{"formula": "In4PN3", "sg": "P-43m, cubic", "xc": "r²SCAN", "density [g/cm³]": 6.183, "average distance from each atom to its closest neighbor [angstrom]": 2.241, "unit cell dimension a [angstrom]": 5.229, "average distance between P and its 4 nearest neighbours [angstrom]": 2.437, "average distance between N and its 4 nearest neighbours [angstrom]": 2.213}
{"formula": "CoHPO3·H2O", "sg": "Pca21, orthorhombic", "xc": "r2SCAN+U+rVV10", "effective mass of electrons in the layer plane [m₀]": 12, "electron DOS mass mde [m₀]": 13, "conduction-band effective DOS at 300 K [cm⁻³]": 1.2e+21, "energy separation to the next conduction band of the same spin [eV]": 0.00, "hole eff. mass [m₀]": 6.6, "in-plane hole effective mass [m₀]": 4.4}
{"formula": "Dy2Se3", "sg": "Pnma, orthorhombic", "xc": "HSE06", "remark": "4f levels left out", "calculated band-gap energy [eV]": 0.99}
{"formula": "YNi5Si2", "sg": "Immm, orthorhombic", "xc": "r²SCAN", "4d orbital population per Y atom (occupied states)": 2.3, "EF-referenced center of mass of the occupied Y 4d partial DOS [eV]": -2.83, "3d orbital population per Ni atom (occupied states)": 8.9, "EF-referenced center of mass of the occupied Ni 3d partial DOS [eV]": -2.27, "3p orbital population per Si atom (occupied states)": 3.1, "EF-referenced center of mass of the occupied Si 3p partial DOS [eV]": -4.30}
{"formula": "BaSr4Au2O8", "sg": "I4/mmm, tetragonal", "case": "N substituting for O, in the growth that favours it most", "xc": "r2SCAN with HSE06 band edges", "formation energy for EF in the middle of the band gap [eV]": 4.44}
{"formula": "ZnSe", "sg": "P3m1, trigonal", "xc": "r²SCAN", "mean atomic volume [Å³/atom]": 22.7, "experiment": "ZnSe (F-43m): volume 22.55 Å³/atom (diffraction)"}
{"formula": "LiCaCrF6", "sg": "P312, trigonal", "xc": "r2SCAN with spin–orbit coupling", "Cr orbital moment for magnetization along the c axis [μ_B]": -0.026, "orbital moment μL of Cr with magnetisation parallel to [1 −1 0] [μ_B]": -0.026}
{"formula": "Ru5PdGa6", "sg": "Immm", "xc": "PBEsol+DMFT at 600 K with a fixed double counting", "magnetic-ion character at the poorer band edge in DMFT, set to 0 if gapless or if a wide band determines the gap [%]": 0.00}
{"formula": "Cs4CuAgAs2", "sg": "C2/m, monoclinic", "xc": "HSE06", "heat of formation [eV per atom]": -0.40}
{"formula": "Sb2(HPO3)3", "sg": "P-1", "xc": "r²SCAN", "effective mass of holes at 13° to the ac-plane normal [m₀]": 1.5, "hole effective mass at 12° from the a* axis [m₀]": 2.2, "hole effective mass at 11° from the c axis [m₀]": 5.8}
{"formula": "Ca2ZnSb2", "sg": "Cmc21", "xc": "r2SCAN+rVV10 and r2SCAN", "Fröhlich polaron constant α of conduction electrons": 0.560, "electron polaron binding energy [meV]": 13, "polaronic electron mass [m₀]": 0.33, "hole Fröhlich coupling constant": 0.539, "hole polaron stabilization energy [meV]": 13, "hole-polaron mass m_pol [m₀]": 0.35}
{"formula": "TiNbMoGa", "sg": "Cmm2, orthorhombic", "xc": "HSE06", "mean atomic volume [Å³/atom]": 16.1}
{"formula": "Sr2Pt4AgGe3", "sg": "P-4m2, tetragonal", "xc": "r²SCAN", "average Bader volume per Sr atom [Å³]": 17.7, "average Bader volume per Pt atom [Å³]": 24.3, "average Bader volume per Ag atom [Å³]": 18.4, "average Bader volume per Ge atom [Å³]": 16.6}
{"formula": "SrAu4Zn2Al", "sg": "R-3m, rhombohedral", "xc": "r²SCAN", "density of states at the Fermi level [per eV per atom]": 0.35}
{"formula": "FeNiRh2", "sg": "P4/mmm, tetragonal", "xc": "r²SCAN", "worst-axis ρ0λ [×10⁻¹⁶ Ω m²]": 7.73, "transport spin polarization Pt [%]": 24}
{"formula": "TeSe3O", "sg": "P1, triclinic", "case": "n-type conduction", "xc": "HSE06 with spin–orbit coupling", "Seebeck coefficient at 300 K and a carrier concentration of 1e+18 cm⁻³ [μV/K]": -629, "Seebeck coefficient at 300 K and a carrier concentration of 1e+19 cm⁻³ [μV/K]": -432, "Seebeck coefficient at 300 K and a carrier concentration of 1e+20 cm⁻³ [μV/K]": -243, "Seebeck coefficient at 300 K and a carrier concentration of 1e+21 cm⁻³ [μV/K]": -87}
{"formula": "SrZrPt2", "sg": "P4/mmm", "xc": "r²SCAN", "bulk modulus B [GPa]": 96}
{"formula": "Mg2Pt9Sb", "sg": "P4/mmm, tetragonal", "xc": "r²SCAN", "average Bader volume per Mg atom [Å³]": 4.9, "average Bader volume per Pt atom [Å³]": 18.1, "average Bader volume per Sb atom [Å³]": 14.9}
{"formula": "SrMgSbF", "sg": "P4/nmm, tetragonal", "case": "Co substituting for Mg", "xc": "r2SCAN with HSE06 band edges", "remark": "further charges may be stable", "E_ZPL (hole capture, initial charge -1) [eV]": 0.95, "relaxation energy for hole capture in charge state -1 [eV]": 0.36, "mean phonon energy of the q → q + 1 hole-capture transition with q = -1 [meV]": 20, "lower limit on the Huang–Rhys factor for hole capture by a center of charge -1": 17.5, "photoluminescence peak energy for radiative recombination of a valence-band hole with the defect in charge state -1 [eV]": 0.59}
{"formula": "Rb4B9S9", "sg": "P-1, triclinic", "xc": "r²SCAN", "energy offset between the first and second valence bands [eV]": 0.00}
{"formula": "Hf5Sn3Se", "sg": "P63/mcm, hexagonal", "xc": "r²SCAN", "mean atomic volume [Å³/atom]": 20.9}
{"formula": "C17H16N2", "sg": "P-1, triclinic", "case": "O substituting for N, site 2i at 0.17 0.87 0.19", "xc": "r2SCAN+rVV10 with HSE06 band edges", "number of unpaired spins in charge state +1": 0.00, "number of unpaired spins in charge state 0": 1, "number of unpaired spins in charge state -1": 0.00}
{"formula": "Hf3Se2", "sg": "I4/mmm, tetragonal", "xc": "LDA", "density of electronic states g(E) within roughly 0.2 eV on either side of the Fermi level [states/eV per atom]": 0.356}
{"formula": "amorphous As2Se3", "case": "electrons trapped by the film itself, mean over sites", "xc": "HSE06", "remark": "this method missed its lab check; a learned potential made the glass", "(0/-1) thermodynamic transition level above the valence band edge [eV]": 1.41, "(0/-1) thermodynamic transition level below the conduction band edge [eV]": 0.50, "(-1/-2) thermodynamic transition level above the valence band edge [eV]": 0.98, "(-1/-2) thermodynamic transition level below the conduction band edge [eV]": 0.92, "(0/-2) thermodynamic transition level above the valence band edge [eV]": 1.19, "(0/-2) thermodynamic transition level below the conduction band edge [eV]": 0.71}
{"formula": "Ca6AgZn2", "sg": "Immm, orthorhombic", "xc": "r²SCAN", "heat of formation [eV per atom]": -0.15}
{"formula": "scheelite-type BaWO4", "sg": "I41/a, tetragonal", "case": "Cu substituting for W, 1 in 4", "xc": "r2SCAN+rVV10", "total magnetization of the cell [μ_B]": 5, "largest atomic spin magnetic moment [μ_B]": 1.109}
{"formula": "SrZn2(AsO4)2", "sg": "P21/c, monoclinic", "case": "small electron polaron", "xc": "r²SCAN", "trapping energy E_trap [eV]": 0.45, "energy level below the conduction band minimum [eV]": 2.93, "lattice distortion energy [eV]": 2.48}
{"formula": "NaRbTeSe", "sg": "P3m1", "xc": "GGA-PBEsol", "remark": "doubtful: the cell is unstable against strain in DFT", "C11 [GPa]": 20.53, "C12 [GPa]": 21.94, "C13 [GPa]": -3.84, "C33 [GPa]": 51.76, "C44 [GPa]": -40.61}
{"formula": "(010) CuInW2O8 surface", "sg": "C2/c, monoclinic", "case": "slab: large", "xc": "the study of adsorption in HSE06+D4 (starting from r2SCAN's structures)", "adsorption energy E_ads of CO calculated using HSE06 with the D4 dispersion correction [eV]": -0.92}
{"formula": "RbDyS2", "sg": "R-3m", "case": "N on S's site, in the growth that favours it most", "xc": "r2SCAN+rVV10 with HSE06 band edges", "formation energy for EF in the middle of the band gap [eV]": 1.61}
{"formula": "SrAg3Ga", "sg": "I4mm", "xc": "GGA-PBEsol", "mean atomic volume [Å³/atom]": 22.0}
{"formula": "MnP-type PdSi", "sg": "Pnma", "case": "at 300 K", "xc": "r²SCAN", "remark": "metallic, and in good metals electrons carry most of the heat; the lattice part leaves out scattering by electrons, so may be too high", "electron thermal conductivity ke at 300 K (WF law) [W/m-K]": 49, "phononic part of the thermal conductivity [W/m-K]": 6.7, "κL (isotopically pure) [W/m-K]": 6.8, "phonon thermal conductivity κph in grains of size 100 nm [W/m-K]": 4.4, "phonon thermal diffusivity Dph [mm²/s]": 2.6, "volumetric heat capacity at constant volume [MJ/(m³ K)]": 2.55, "mode-heat-capacity-weighted average anharmonic linewidth as a percentage of frequency": 1.6}